First-principles data

crystal  symmetry  case  method  remark  net moment [μB/atom]  experimental value
CrZr3Si4C8  P1  -  PBEsol  -  0.0  -
shandite-type Sn2Co3S2  -  -  r²SCAN  the magnetic order is undecided  0.1  saturation moment per atom 0.1286 μB (single crystal, 2 K, SQUID magnetometry)
UCo6Ge6  P6/mmm  +2.4% uniaxial strain along [11-20], other dimensions held  PBEsol  doubtful  0.2  -
vanadium oxide VO2  Pnnm  at the lattice parameters of MnO2  WC  -  0.3  -
tungsten oxide WO3  P63  -  r²SCAN  -  0.0  -
intermetallic MnIn12  Im-3  under an applied pressure of 3 GPa  vdW-DF-cx  -  0.2  -
intermetallic Pr12Ni6Ga  Im-3  -  r²SCAN  4f moments left out  0.0  -
AmTc2O8  P-3m1  -  r2SCAN+rVV10  -  0.6  -
thorium ruthenium boride ThRu2B2  Fddd  -  r²SCAN  -  0.0  -
intermetallic NiRh2  P4/nmm  -  r²SCAN  -  0.5  -
Cu2ZnSnS4  Pmn21  -  r2SCAN+rVV10  -  0.0  -
lanthanum titanium ruthenium nitride La6TiRu2N9  Immm  -  r²SCAN  -  0.0  -
CuGa3P2Se2  P-4m2  -  r²SCAN  -  0.0  -
Sc5Mn  C2/m  -  r²SCAN  -  0.0  -
lanthanum manganese fluoride LaMnF6  P21/m  -  r2SCAN+U  -  0.0  -
manganese germanide Mn12Ge5  R32  -  r²SCAN  the magnetic order is undecided  0.4  -